When C4H20B4I2N2O6 (P-1) (at 3 GPa) is calculated with MS1, the calculated lowest direct band-gap energy E_dir is 3.557 eV.
We ran HSE on Zn₆STe₅ (No. 156) and found that its calculated lowest direct band-gap energy E_dir is 1.477 eV and its median optical transition energy is 5.527 eV.
We ran HSE on Ba₂RhVO₆ (No. 225) (keeping the Ba₂RhTaO₆ lattice) and found that its calculated lowest direct band-gap energy E_dir is 1.547 eV.
We ran r²SCAN+D3(BJ) on OF2 (I41/amd) (at 2 GPa) (remark: doubtful: two programs disagree under rVV10) and found that its calculated lowest direct band-gap energy E_dir is 3.621 eV.
We ran GLLB-SC on Zn₂SSe (No. 160) (under 3 GPa) and found that its calculated lowest direct band-gap energy E_dir is 2.812 eV.
We ran HSE06+D3(BJ) on C₄H₄I₂ZnN₂ (No. 74) (under 1.5 GPa) and found that its calculated lowest direct band-gap energy E_dir is 2.559 eV and its hole eff. mass (directional harmonic avg.) is 0.557 mₑ.
We ran r²SCAN+SOC on BaCaSbF (No. 129) (keeping the BaCaAsF lattice) and found that its calculated lowest direct band-gap energy E_dir is 1.273 eV.
We ran DD-RSH-CAM on Ba₂SSe (No. 166) and found that its calculated lowest direct band-gap energy E_dir is 3.701 eV.
We ran HSE06+D3 on Mg2H2O3 (P-3m1) (-3% uniaxial strain along [11-20], other dimensions held) and found that its calculated lowest direct band-gap energy E_dir is 5.966 eV, its energy relative to the unstrained structure is 6.128 meV per atom and its longitudinal stress in uniaxial tension (+) or compression (−) is -7.567 GPa.
When HgCr₂O₄ (No. 141) (under biaxial strain of -3% in the (100) plane, other dimensions fixed) is calculated with GW (G0W0@r²SCAN), the calculated lowest direct band-gap energy E_dir is 2.215 eV.
When Bi₂WO₆ (No. 41) (+1% (100) biaxial strain) is calculated with DD-RSH-CAM, the calculated lowest direct band-gap energy E_dir is 4.332 eV.
In the lab, unstrained Bi2Se2Te (alloy, R-3m) shows a band gap of 0.25 eV (ARPES at 10-80 K). When skippenite (Bi₂Se₂Te) (+4.5% (11-20) biaxial strain) is calculated with DD-r²SCANH, the calculated lowest direct band-gap energy E_dir is 1.400 eV.
When NaFeO₃ (No. 167) is calculated with r²SCAN (remark: not the ground state), the calculated lowest direct band-gap energy E_dir is 0.229 eV.
We ran DFT-LDA on C₄H₈Cl₂N₈Zn (No. 14) (under 6 GPa) and found that its calculated lowest direct band-gap energy E_dir is 4.188 eV.
We ran HSE on SiBi₄Te₇ (No. 164) and found that its calculated lowest direct band-gap energy E_dir is 0.923 eV.
When MgCd₂Zn₄Te₇ (No. 160) (-0.75% (0001) biaxial strain) is calculated with GGA-PBEsol, the calculated lowest direct band-gap energy E_dir is 0.832 eV.
When Li₅PO (No. 123) is calculated with PBEsol+D3(BJ), the calculated lowest direct band-gap energy E_dir is 1.222 eV.
When In₂Al₃AsSb₄ (No. 8) is calculated with GGA-PBEsol, the calculated lowest direct band-gap energy E_dir is 0.492 eV.
We ran r²SCAN+D3(BJ) on CF₃I (No. 64) (under 1 GPa) and found that its calculated lowest direct band-gap energy E_dir is 3.774 eV.
When MgMoN₂ (No. 194) (under uniaxial strain of +0.8% in the [11-20] direction) is calculated with DD-r²SCANH, the calculated lowest direct band-gap energy E_dir is 2.182 eV.
When BaSrCa₂Sb₂O (No. 107) (under biaxial strain of -3.6% in the (001) plane, other dimensions fixed) is calculated with rSCAN, the calculated lowest direct band-gap energy E_dir is 0.722 eV.
When Si3As4 (P-43m) (-4.5% uniaxial strain along [111], other dimensions held) is calculated with GW (G0W0@PBE), the calculated lowest direct band-gap energy E_dir is 0.551 eV.
When KBaAs (No. 216) (keeping the KBaP lattice) is calculated with HSE, the calculated lowest direct band-gap energy E_dir is 1.949 eV.
When RbGeF₂Cl(0 1 0) (No. 11) (15.0 Å thick film) is calculated with HSE, the calculated lowest direct band-gap energy E_dir is 4.690 eV.